DFT results

We ran GGA-PBE on Co2 Tc1 Ti1 (Fm-3m) and found that its total magnetic moment per atom is 1.04 Bohr magnetons per atom.
We ran r2SCAN+rVV10 on Ac1 Te2 Tl1 (P4/mmm) and found that its total magnetic moment per atom is 0.00 Bohr magnetons per atom.
We ran r²SCAN on Yb3Ga4Al5 (P4/mmm) and found that its total magnetic moment per atom is 0.00 Bohr magnetons per atom.
When In2 Pt1 (Fm-3m) is calculated with GGA-PBE, the total magnetic moment per atom is 0.00 Bohr magnetons per atom.
When Ba1 Ge1 Ir2 Sn1 (P4/nmm) is calculated with r²SCAN, the total magnetic moment per atom is 0.00 Bohr magnetons per atom.
We ran r²SCAN on Au2 Cu2 Pt1 (I4/mmm) and found that its total magnetic moment per atom is 0.00 Bohr magnetons per atom.
When Na2BeI4 (P21) is calculated with r2SCAN+rVV10, the total magnetic moment per atom is 0.00 Bohr magnetons per atom.
We ran GGA-PBE on In3 Zr1 (I4/mmm) and found that its total magnetic moment per atom is 0.00 Bohr magnetons per atom.
When MgCr2O7 (magnesium dichromate) (Ama2) is calculated with GGA-PBE, the total magnetic moment per atom is 0.00 Bohr magnetons per atom.
When Mn2 O6 Ru1 Ti1 (Ibca) is calculated with r2SCAN+U, the total magnetic moment per atom is 0.80 Bohr magnetons per atom.
We ran r2SCAN+U on Mn2Mo3O11 (C2) and found that its total magnetic moment per atom is 0.00 Bohr magnetons per atom.
We ran r²SCAN on CsYCdSe3 (R3m) and found that its total magnetic moment per atom is 0.00 Bohr magnetons per atom.
We ran r2SCAN+U on Co2 O5 Rb3 (C2/m) and found that its total magnetic moment per atom is 0.00 Bohr magnetons per atom.
When Mo3 Sb1 Se3 Tl3 (P63/m) is calculated with r²SCAN, the total magnetic moment per atom is 0.00 Bohr magnetons per atom.
We ran r²SCAN on In1 Pd5 Sb1 (P4/mmm) and found that its total magnetic moment per atom is 0.00 Bohr magnetons per atom.
When C1 Mo2 Nb1 (I4/mmm) is calculated with r²SCAN, the total magnetic moment per atom is 0.00 Bohr magnetons per atom.
When In3 Mn1 P4 (I-42m) is calculated with r²SCAN, the total magnetic moment per atom is 0.50 Bohr magnetons per atom.
We ran r2SCAN+rVV10 on HfBBr (P-3m1) and found that its total magnetic moment per atom is 0.00 Bohr magnetons per atom.
When Ag1 Pd2 Sn1 (Fm-3m) is calculated with r²SCAN, the total magnetic moment per atom is 0.00 Bohr magnetons per atom.
We ran GGA-PBEsol on In2 Li1 Y1 (Cmcm) and found that its total magnetic moment per atom is 0.00 Bohr magnetons per atom.
We ran r2SCAN+rVV10 on cubic K2SiH6 (Fm-3m) and found that its total magnetic moment per atom is 0.00 Bohr magnetons per atom.
We ran HSE on TlTe (thallium monotelluride) (I4/mcm) and found that its total magnetic moment per atom is 0.00 Bohr magnetons per atom.
As measured, CrSbSe3 (Pnma) has a saturation moment per atom of 0.6 μB (polycrystal, saturation magnetisation by VSM at 1.8 K). When CrSbSe3 (Pnma) is calculated with r2SCAN+rVV10, the total magnetic moment per atom is 0.60 Bohr magnetons per atom.
We ran r2SCAN+D4 on AlOI (Pca21) and found that its total magnetic moment per atom is 0.00 Bohr magnetons per atom.
We ran r²SCAN on MgPtBi (F-43m) and found that its total magnetic moment per atom is 0.00 Bohr magnetons per atom.
We ran GGA-PBE on Al2 Ca3 Ge2 (Immm) and found that its total magnetic moment per atom is 0.00 Bohr magnetons per atom.
When Al1 Au1 Ge1 Se4 (I-4) is calculated with r²SCAN, the total magnetic moment per atom is 0.00 Bohr magnetons per atom.
When B19 VPt is calculated with r²SCAN, the total magnetic moment per atom is 0.00 Bohr magnetons per atom.
We ran r²SCAN on RbBr3 (I4/mcm) and found that its total magnetic moment per atom is 0.00 Bohr magnetons per atom.
When Ta3AsTe3 (P63/m) is calculated with r²SCAN, the total magnetic moment per atom is 0.00 Bohr magnetons per atom.
When KFeO2 (potassium ferrite) (Pbca) is calculated with r2SCAN+U, the total magnetic moment per atom is 0.00 Bohr magnetons per atom.
We ran r²SCAN on TmZnIn (P63mc) (remark: 4f moments left out) and found that its total magnetic moment per atom is 0.00 Bohr magnetons per atom.